Calculated properties

Within GGA-PBEsol, V8Rh (I4/mmm) (+1.2% uniaxial strain along [001]) is found to have a lowest Γ-point phonon frequency excluding acoustic modes (imaginary reported as negative) of 146.3 cm-1.

HfCoZn (Cmcm, orthorhombic) (+1.5% uniaxial strain along [100], other dimensions held) was studied in r²SCAN, where its lowest Γ-point phonon frequency excluding acoustic modes (imaginary reported as negative) equals 117.5 cm-1.

rhombohedral LaAlO3 (-1.5% biaxial strain in the (0001) plane) was studied in GGA-PBEsol, where its lowest Γ-point phonon frequency excluding acoustic modes (imaginary reported as negative) equals -59.70 cm-1, its mean electronic dielectric constant ε∞ equals 4.806, its directionally averaged long-wavelength refractive index equals 2.192 and its refractive index difference ne − no equals -0.013. When unstrained LaAlO3 (R-3c) is measured, the refractive index is 2 (single crystal, at 611 nm). When unstrained LaAlO3 (perovskite, R-3c) is measured, the electronic permittivity is 4.51 (single crystal, FTIR reflectivity with factorized TO-LO fit).

La2LuAlO6 (R-3) was studied in PET-OMat-S (machine-learned potential), where its lowest Γ-point phonon frequency excluding acoustic modes (imaginary reported as negative) equals 70.53 cm-1.

In4N3P (Pm) was studied in GGA-PBEsol, where its lowest Γ-point phonon frequency excluding acoustic modes (imaginary reported as negative) equals 58.18 cm-1.

Within GGA-PBEsol, Mg3ZnSTe3 (R3m) is found to have a lowest Γ-point phonon frequency excluding acoustic modes (imaginary reported as negative) of 29.32 cm-1, a mean electronic dielectric constant ε∞ of 6.144 and a directionally averaged long-wavelength refractive index of 2.479.

SrV2PdSe8 (P-3, trigonal) was studied in LDA+U, where its lowest Γ-point phonon frequency excluding acoustic modes (imaginary reported as negative) equals 33.01 cm-1.

Y2Ru2Zn (Immm) (+1.2% shear strain between [010] and [100]) was studied in PET-MAD-S 1.6 (machine-learned potential), where its lowest Γ-point phonon frequency excluding acoustic modes (imaginary reported as negative) equals 86.44 cm-1.

RbIO3 (Pmn21, orthorhombic) (on the lattice of CsIO3) was studied in PET-OMat-S (machine-learned potential), where its lowest Γ-point phonon frequency excluding acoustic modes (imaginary reported as negative) equals -48.33 cm-1.

Within PET-OMat-S (machine-learned potential), TaZn2Si (P4/mmm) is found to have a lowest Γ-point phonon frequency excluding acoustic modes (imaginary reported as negative) of -55.61 cm-1.

La2NiC2 (I4/mmm, tetragonal) was studied in GGA-PBEsol, where its lowest Γ-point phonon frequency excluding acoustic modes (imaginary reported as negative) equals 74.47 cm-1.

Within PET-MAD-S 1.6 (machine-learned potential), Mo5Al (Cmmm, orthorhombic) (on the lattice of Ta5Al) is found to have a lowest Γ-point phonon frequency excluding acoustic modes (imaginary reported as negative) of 80.75 cm-1.

Within r²SCAN, Ti2VMoN2 (Imm2, orthorhombic) (-3% uniaxial strain along [001]) is found to have a lowest Γ-point phonon frequency excluding acoustic modes (imaginary reported as negative) of 165.1 cm-1.

Within vdW-DF2, hexagonal diamond Sn (P63/mmc, hexagonal) is found to have a lowest Γ-point phonon frequency excluding acoustic modes (imaginary reported as negative) of 26.49 cm-1.

C10H12Br2CuN4O2 (P-1) (at 2 GPa) was studied in rVV10, where its lowest Γ-point phonon frequency excluding acoustic modes (imaginary reported as negative) equals 49.45 cm-1.

Within Stillinger-Weber (force field), Hg5ZnS2Te4 (P3m1, trigonal) is found to have a lowest Γ-point phonon frequency excluding acoustic modes (imaginary reported as negative) of 20.99 cm-1.

Within SOGGA, Na2ScO6I (R-3) is found to have a lowest Γ-point phonon frequency excluding acoustic modes (imaginary reported as negative) of 70.88 cm-1, a mean electronic dielectric constant ε∞ of 4.000, a directionally averaged long-wavelength refractive index of 2.000 and a refractive index difference ne − no of 0.016.

Ba2GaTaO6 (Fm-3m, cubic) was studied in MACE-MPA-0+D3(BJ) (machine-learned potential), where its lowest Γ-point phonon frequency excluding acoustic modes (imaginary reported as negative) equals 128.8 cm-1.

Within PET-OMat-S (machine-learned potential), Cu2ZrSe3 (C2/m) is found to have a lowest Γ-point phonon frequency excluding acoustic modes (imaginary reported as negative) of 32.68 cm-1, an isotropic average of the lattice thermal conductivity tensor at 300 K of 0.878 W/mK and a mean κ_lat of the monoisotopic crystal at T = 300 K of 0.880 W/mK.

Within MACE-MPA-0 (machine-learned potential), Ga3Al4P6As (R3m) is found to have a lowest Γ-point phonon frequency excluding acoustic modes (imaginary reported as negative) of 42.85 cm-1.

RhPt2Sn (P4/mmm, tetragonal) (+2.4% uniaxial strain along [110]) was studied in HSE, where its lowest Γ-point phonon frequency excluding acoustic modes (imaginary reported as negative) equals 105.8 cm-1.

Within HSE, CsY2TlSe4 (P-6m2) is found to have a lowest Γ-point phonon frequency excluding acoustic modes (imaginary reported as negative) of 34.37 cm-1.

HfIr7 (Fm-3m, cubic) was studied in PET-OMat-S (machine-learned potential), where its lowest Γ-point phonon frequency excluding acoustic modes (imaginary reported as negative) equals 90.08 cm-1.

Y10CuAu (I4/mmm, tetragonal) (on the lattice of La10CuAu) was studied in PET-OMat-S (machine-learned potential), where its lowest Γ-point phonon frequency excluding acoustic modes (imaginary reported as negative) equals 31.85 cm-1.

KBSiS4 (I-4, tetragonal) was studied in r²SCAN, where its lowest Γ-point phonon frequency excluding acoustic modes (imaginary reported as negative) equals 76.13 cm-1, its isotropic average of the lattice thermal conductivity tensor at 300 K equals 2.437 W/mK, its lattice thermal conductivity κ⊥ (normal to c) at 300 K equals 2.802 W/mK, its κph ∥ c at 300 K equals 1.707 W/mK and its mean κ_lat of the monoisotopic crystal at T = 300 K equals 2.442 W/mK.

Within PBE0-1/3, ZrSn2C3 (Imm2, orthorhombic) is found to have a lowest Γ-point phonon frequency excluding acoustic modes (imaginary reported as negative) of 130.1 cm-1.

Within GGA-PBEsol, ordered Ta0.5Nb0.5Si2 (Cm, monoclinic) is found to have a lowest Γ-point phonon frequency excluding acoustic modes (imaginary reported as negative) of 63.37 cm-1.

Ag8Al3 (C2/m, monoclinic) was studied in MACE-MPA-0 (machine-learned potential), where its lowest Γ-point phonon frequency excluding acoustic modes (imaginary reported as negative) equals 42.33 cm-1.

BaCu3O4 (Cmmm, orthorhombic) (+3% uniaxial strain along [001]) was studied in r²SCAN, where its lowest Γ-point phonon frequency excluding acoustic modes (imaginary reported as negative) equals 103.4 cm-1.

CrB4 (Immm) (-0.8% biaxial strain in the (001) plane) was studied in GGA-PBEsol, where its lowest Γ-point phonon frequency excluding acoustic modes (imaginary reported as negative) equals 420.7 cm-1.

Within PET-OMat-S (machine-learned potential), In4Ga3P3As4 (R3m) (-1.5% uniaxial strain along [0001]) is found to have a lowest Γ-point phonon frequency excluding acoustic modes (imaginary reported as negative) of 28.02 cm-1.

NaRa2O6Br (Fm-3m, cubic) (-1.5% biaxial strain in the (001) plane) was studied in optB88-vdW, where its lowest Γ-point phonon frequency excluding acoustic modes (imaginary reported as negative) equals 92.34 cm-1.